{"formula": "TeSe2", "sg": "C2/m", "case": "uniaxial strain ε = -1% along [001]", "xc": "optPBE-vdW", "wavenumber of the lowest-lying optical phonon at the Brillouin zone centre (negative if imaginary) [cm-1]": -69.18}
{"formula": "CaB2GeO6", "sg": "R-3", "xc": "B3LYP", "wavenumber of the lowest-lying optical phonon at the Brillouin zone centre (negative if imaginary) [cm-1]": 185.8}
{"formula": "Al2In2AsSb3", "sg": "Fmm2", "xc": "PET-OMat-S (machine-learned potential)", "wavenumber of the lowest-lying optical phonon at the Brillouin zone centre (negative if imaginary) [cm-1]": 52.67}
{"formula": "GaZnCuSe3", "sg": "Cm", "xc": "PET-OMat-S+D3(BJ) (machine-learned potential)", "wavenumber of the lowest-lying optical phonon at the Brillouin zone centre (negative if imaginary) [cm-1]": 51.89}
{"formula": "Al2In2NP3", "sg": "Pmm2", "xc": "r²SCAN", "wavenumber of the lowest-lying optical phonon at the Brillouin zone centre (negative if imaginary) [cm-1]": 70.76}
{"formula": "Cd3HgS2Se2", "sg": "R3m", "xc": "PET-OMAD-S (machine-learned potential)", "wavenumber of the lowest-lying optical phonon at the Brillouin zone centre (negative if imaginary) [cm-1]": 22.01}
{"formula": "Mg2GeSe4", "sg": "Fd-3m", "xc": "BLYP", "wavenumber of the lowest-lying optical phonon at the Brillouin zone centre (negative if imaginary) [cm-1]": 39.03}
{"formula": "Ga9NAs8", "sg": "P31m", "xc": "GFN1-xTB (tight binding)", "wavenumber of the lowest-lying optical phonon at the Brillouin zone centre (negative if imaginary) [cm-1]": 44.34}
{"formula": "AlAuBa2O4", "sg": "P4/mmm", "xc": "MACE-MPA-0 (machine-learned potential)", "wavenumber of the lowest-lying optical phonon at the Brillouin zone centre (negative if imaginary) [cm-1]": -75.01}
{"formula": "In3Al5PAs7", "sg": "R3m", "xc": "MACE-MPA-0 (machine-learned potential)", "wavenumber of the lowest-lying optical phonon at the Brillouin zone centre (negative if imaginary) [cm-1]": 26.60}
{"formula": "BaSiF6", "sg": "R-3m", "xc": "PET-MAD-S 1.6 (machine-learned potential)", "wavenumber of the lowest-lying optical phonon at the Brillouin zone centre (negative if imaginary) [cm-1]": -43.50}
{"formula": "Al3CoRh2", "sg": "P4/mmm", "xc": "MACE-MPA-0 (machine-learned potential)", "wavenumber of the lowest-lying optical phonon at the Brillouin zone centre (negative if imaginary) [cm-1]": 108.9}
{"formula": "RuPbTeO6", "sg": "P312", "xc": "r²SCAN", "wavenumber of the lowest-lying optical phonon at the Brillouin zone centre (negative if imaginary) [cm-1]": 73.03}
{"formula": "GaAl2Zn6V3", "sg": "C2/m", "case": "ε_biax = -2.25% in the (001) plane, all other strains zero", "xc": "r²SCAN", "wavenumber of the lowest-lying optical phonon at the Brillouin zone centre (negative if imaginary) [cm-1]": 128.0}
{"formula": "tetragonal rutile SnO2", "case": "(100)-plane biaxial strain: +0.75%", "xc": "PET-MAD-S 1.6 (machine-learned potential)", "wavenumber of the lowest-lying optical phonon at the Brillouin zone centre (negative if imaginary) [cm-1]": 116.2}
{"formula": "Mg3MoP4", "sg": "Pmn21", "case": "+1% uniaxial strain along [100], other dimensions held", "xc": "r²SCAN", "wavenumber of the lowest-lying optical phonon at the Brillouin zone centre (negative if imaginary) [cm-1]": 65.14}
{"formula": "L1₂-ordered AgPt3", "case": "uniaxial strain ε = +1% along [110]", "xc": "HSE", "wavenumber of the lowest-lying optical phonon at the Brillouin zone centre (negative if imaginary) [cm-1]": 122.1}
{"formula": "PbCdRhIr", "sg": "F-43m", "case": "lattice fixed to that of IrRhCdGa", "xc": "HSE", "wavenumber of the lowest-lying optical phonon at the Brillouin zone centre (negative if imaginary) [cm-1]": 156.2}
{"formula": "CeNI", "sg": "P4/nmm", "xc": "r2SCAN+D3(BJ)", "wavenumber of the lowest-lying optical phonon at the Brillouin zone centre (negative if imaginary) [cm-1]": 59.08}
{"formula": "TiW2Ta3", "sg": "Cmm2", "xc": "MACE-MPA-0 (machine-learned potential)", "wavenumber of the lowest-lying optical phonon at the Brillouin zone centre (negative if imaginary) [cm-1]": 16.83}
{"formula": "Bi4S4I3Cl", "sg": "Cm", "case": "lattice fixed to that of Bi4Se4I3Cl", "xc": "PET-OMat-S+D3(BJ) (machine-learned potential)", "wavenumber of the lowest-lying optical phonon at the Brillouin zone centre (negative if imaginary) [cm-1]": 14.50}
{"formula": "CuHfN2", "sg": "P3m1", "xc": "HSE", "wavenumber of the lowest-lying optical phonon at the Brillouin zone centre (negative if imaginary) [cm-1]": 71.79}
{"formula": "Al2AsSb", "sg": "R3m", "case": "uniaxial strain ε = +0.5% along [11-20]", "xc": "GGA-PBEsol", "wavenumber of the lowest-lying optical phonon at the Brillouin zone centre (negative if imaginary) [cm-1]": 56.00, "average κL at 300 K [W/(m·K)]": 32.74, "phonon thermal conductivity perpendicular to the c-axis at 300 K [W/(m·K)]": 35.40, "κL,c(300 K) [W/(m·K)]": 27.41, "directionally averaged lattice thermal conductivity at 300 K without isotope scattering [W/(m·K)]": 33.22}
{"formula": "Si4Ge3Sn", "sg": "Cm", "xc": "HSE", "wavenumber of the lowest-lying optical phonon at the Brillouin zone centre (negative if imaginary) [cm-1]": 38.85}
{"formula": "Cu2CaP4", "sg": "I4/mmm", "xc": "GGA-PBEsol", "wavenumber of the lowest-lying optical phonon at the Brillouin zone centre (negative if imaginary) [cm-1]": 67.34}
{"formula": "Ca2MgNBi", "sg": "P4/mmm", "case": "lattice fixed to that of Ca2MgNSb", "xc": "WC", "wavenumber of the lowest-lying optical phonon at the Brillouin zone centre (negative if imaginary) [cm-1]": 88.62}
{"formula": "TlRbS5", "sg": "Cm", "xc": "DFT-LDA", "wavenumber of the lowest-lying optical phonon at the Brillouin zone centre (negative if imaginary) [cm-1]": 44.10}
{"formula": "AlGaIn2P4", "sg": "Pm", "case": "uniaxial strain ε = -1% along [010]", "xc": "r²SCAN", "wavenumber of the lowest-lying optical phonon at the Brillouin zone centre (negative if imaginary) [cm-1]": 56.31}
{"formula": "CaRbCsCl4", "sg": "I4mm", "xc": "r²SCAN", "wavenumber of the lowest-lying optical phonon at the Brillouin zone centre (negative if imaginary) [cm-1]": 25.62, "one-third of the trace of the high-frequency dielectric tensor": 2.415, "n_avg (long-wavelength limit, mean over directions)": 1.554, "ne − no": 0.001}
{"formula": "MgSiO3 post-perovskite", "case": "uniaxial strain ε = +1% along [010]", "xc": "r²SCAN", "wavenumber of the lowest-lying optical phonon at the Brillouin zone centre (negative if imaginary) [cm-1]": 198.1, "one-third of the trace of the high-frequency dielectric tensor": 3.186, "n_avg (long-wavelength limit, mean over directions)": 1.785, "measured": "unstrained MgSiO3 (Pbca): electronic permittivity 2.76 (along a, 60 K, polarised infrared reflectance); unstrained MgSiO3 (enstatite): refractive index 1.66 (at 589 nm, single listed value)"}
{"formula": "Ga3In2As4Sb", "sg": "R3m", "case": "(0001)-plane biaxial strain: -1%", "xc": "PET-OMAD-S (machine-learned potential)", "wavenumber of the lowest-lying optical phonon at the Brillouin zone centre (negative if imaginary) [cm-1]": 29.87}
{"formula": "Cd4STe3", "sg": "Amm2", "xc": "GGA-PBEsol", "wavenumber of the lowest-lying optical phonon at the Brillouin zone centre (negative if imaginary) [cm-1]": 27.24}